{"compound": "Cd6Nb6O19Se2", "space_group": "I-42d", "method": "DFT-HSE06", "calculated band-gap energy [eV]": 3.8}
{"compound": "K2SiH2F4", "space_group": "Imm2", "method": "DD-RSH-CAM", "calculated band-gap energy [eV]": 10.5}
{"compound": "lanthanum lutetium oxide LaLuO₃", "space_group": "P3m1", "system": "+1.5% biaxial strain in the (0001) plane, other dimensions held", "method": "HSE06@PBE", "calculated band-gap energy [eV]": 6.0, "measured": "LaLuO3 (Pnma): optical gap = 5.6 eV (at an unstated temperature, on a single crystal)"}
{"compound": "cesium barium antimonide CsBaSb", "space_group": "P6₃/mmc", "method": "DFT-HSE06", "calculated band-gap energy [eV]": 1.0}
{"compound": "La-Au-Sn compound LaAuSn", "space_group": "P6₃mc", "method": "r2SCAN+D3(BJ)-ATM", "calculated band-gap energy [eV]": 0.0}
{"compound": "N₂IO₆Br", "space_group": "P1", "method": "DFT-HSE06", "calculated band-gap energy [eV]": 2.9}
{"compound": "potassium barium magnesium fluoride KBaMgF₅", "space_group": "P4/nmm", "method": "an optimally tuned hybrid with spin-orbit coupling", "calculated band-gap energy [eV]": 11.0}
{"compound": "gallium nitride GaN", "system": "-1.5% biaxial strain in the (0001) plane", "method": "HSE06@PBE", "calculated band-gap energy [eV]": 3.3, "measured": "unstrained GaN (hexagonal, P63mc): band gap = 3.44 eV (298 K)"}